Calculated properties

When trigonal Rb₆OSe₂ in P3̄, No. 147 is calculated with r²SCAN+rVV10, the volume is 32.3 Å³ per atom.
We ran r2SCAN on rhombohedral K₂Co(CO₃)₂ in R3̄m, No. 166 and found that its volume is 12.0 Å³ per atom.
When hexagonal molybdenum phosphide (MoP) in P6̄m2, No. 187 (+1.5% (101̄0) biaxial strain) is calculated with PBE, the volume is 14.8 Å³ per atom. In the lab, unstrained MoP (P-6m2) shows a volume of 14.35 Å³/atom (diffraction).
We ran PBEsol on gamma-titanium aluminide (pressure: 2 GPa) and found that its volume is 15.5 Å³ per atom.
When rhombohedral lanthanum aluminate in R3̄c, No. 167 is calculated with PET-OMat-S (machine-learned potential), the volume is 11.1 Å³ per atom. In experiments on it, the volume is 10.85 Å³/atom (diffraction).
When tetragonal Na₄AgAu in P4/mcc, No. 124 is calculated with r2SCAN, the volume is 25.7 Å³ per atom.
When orthorhombic CoCrO(PO₄) in Imma, No. 74 is calculated with r²SCAN+U, the volume is 10.9 Å³ per atom.
We ran r²SCAN+rVV10 on CsTi2NTe2 in P4/mmm and found that its volume is 24.9 Å³ per atom.